First-principles data

Sc2SnSiSe6 [P-1]
functional: PET-MAD, harmonic, on a structure that the potential relaxed and DFT didn't
ω_upper/ω_lower of the lowest phonon gap (MLIP, 1 if none): 1.43
E_ZP (ML potential): 30.7 meV per atom
vibrational entropy at 298 K from a machine-learning potential: 361 J/(mol K)

TiTaCo₄Ni₂ [No. 25]
functional: PBEsol+DMFT
Sommerfeld constant: 29.840 mJ/(mol K²)

Mg₂Pd₄Pt₂P [No. 139]
functional: DFT-r2SCAN
energy above hull (E_hull): 40 meV per atom
energy of cohesion: 4.48 eV/atom
D(E_F): 0.40 per eV per atom
band value of the electronic specific heat coefficient: 8.46 mJ/(mol K²)
D_calc: 10.32 g/cm^3
ΔH_f (incl. SOC): -0.624 eV/atom

LaGe [Cmcm]
functional: r2SCAN with the coupling to phonons
electronic heat capacity coefficient γ_el (r2SCAN functional): 4.33 mJ/(mol K²)
experiment: LaGe (Pnma): Sommerfeld coefficient = 5 mJ/(mol K²) (from the heat capacity, on a single crystal)

LiSrAlF₆ [No. 163]
functional: DFT-r2SCAN
constant-volume heat capacity at 50 K: 33.3 J/(mol K)
constant-volume heat capacity at 100 K: 80.1 J/(mol K)
constant-volume heat capacity at 200 K: 148.5 J/(mol K)
constant-volume heat capacity at 298 K: 181.8 J/(mol K)
constant-volume heat capacity at 600 K: 211.5 J/(mol K)
constant-volume heat capacity at 1000 K: 219.6 J/(mol K)

SrAu₂Sn₂ [No. 12]
functional: DFT-r2SCAN
energy above hull (E_hull): 28 meV per atom
energy of cohesion: 3.59 eV/atom
D(E_F): 0.38 per eV per atom
band value of the electronic specific heat coefficient: 4.55 mJ/(mol K²)
D_calc: 9.35 g/cm^3
ΔH_f (incl. SOC): -0.563 eV/atom

Y₃Rh₈Zn [No. 160]
functional: DFT-r2SCAN
energy above hull (E_hull): 62 meV per atom
energy of cohesion: 5.38 eV/atom
D(E_F): 0.66 per eV per atom
band value of the electronic specific heat coefficient: 18.8 mJ/(mol K²)
D_calc: 9.39 g/cm^3

CePdGa₆ [No. 123]
functional: DFT-r2SCAN
energy above hull (E_hull): 0.0 meV per atom
energy of cohesion: 3.69 eV/atom
D(E_F): 0.33 per eV per atom
band value of the electronic specific heat coefficient: 6.24 mJ/(mol K²)
D_calc: 7.37 g/cm^3

YFe₂Al₂ [No. 139]
functional: PBEsol+DMFT
Sommerfeld constant: 62.10 mJ/(mol K²)

Hf₃In₂Ga [No. 123]
functional: PET-MAD, harmonic, on a structure that the potential relaxed and DFT didn't
ω_upper/ω_lower of the lowest phonon gap (MLIP, 1 if none): 1
E_ZP (ML potential): 21.8 meV per atom
vibrational entropy at 298 K from a machine-learning potential: 247.8 J/(mol K)

Sc₃Mg₂Zr₃ [No. 71]
functional: DFT-r2SCAN
energy above hull (E_hull): 47 meV per atom
energy of cohesion: 4.06 eV/atom
D(E_F): 0.60 per eV per atom
band value of the electronic specific heat coefficient: 11.28 mJ/(mol K²)
D_calc: 4.04 g/cm^3

RbMgP [No. 129]
functional: r2SCAN+rVV10
constant-volume heat capacity at 50 K: 22.2 J/(mol K)
constant-volume heat capacity at 100 K: 44.4 J/(mol K)
constant-volume heat capacity at 200 K: 63.6 J/(mol K)
constant-volume heat capacity at 298 K: 69.3 J/(mol K)
constant-volume heat capacity at 600 K: 73.5 J/(mol K)
constant-volume heat capacity at 1000 K: 74.4 J/(mol K)